* Ra2HgGe (space group Fm-3m, cubic): r²SCAN+rVV10 bulk modulus 30 GPa
* TiAgPt2 (space group P-6m2, hexagonal): DFT (PBEsol) bulk modulus 184 GPa
* SrRuZn2 (space group R-3m, rhombohedral), ISPIN = 1: r2SCAN meta-GGA bulk modulus 73 GPa
* Ta2WB4 (space group Immm, orthorhombic): DFT (PBE) bulk modulus 304 GPa
* PdS (space group P4_2/mmc, tetragonal): DFT (PBEsol) bulk modulus 115 GPa
* Bi3Fe5O12 (space group Ia-3d): r²SCAN+U bulk modulus 135 GPa
* Ir2RhPt (space group I4/mmm, tetragonal): SevenNet-l3i5 (machine-learned potential) bulk modulus 299 GPa
* soda niter (NaNO3): PET-OMAD-S (machine-learned potential) bulk modulus 28 GPa; vs measured: bulk modulus = 26.2 GPa
* α-GaN: PET-MAD-S 1.6 (machine-learned potential) bulk modulus 189 GPa; vs measured: bulk modulus = 188 GPa (hexagonal)
* CoAs (space group P63/mmc): DFT (PBEsol) bulk modulus 186 GPa; vs measured: CoAs (MnP-type orthorhombic, Pnma): bulk modulus = 123 GPa (high-pressure diffraction)
* Be5Pt (space group F-43m): DFT-LDA bulk modulus 184 GPa
* Hf2TaWN2 (space group P4mm, tetragonal): DFT (PBEsol) bulk modulus 175 GPa
* Y2Ni3Rh (space group R-3m, rhombohedral): r2SCAN meta-GGA bulk modulus 138 GPa
* GeSiO4 (space group Cmcm): r2SCAN meta-GGA bulk modulus 141 GPa
* K2AuPSe4 (space group P2_1/m, monoclinic): r²SCAN+rVV10 bulk modulus 20 GPa
* MoB3P5 (space group P6_3mc, hexagonal), ISPIN = 1: r2SCAN meta-GGA bulk modulus 163 GPa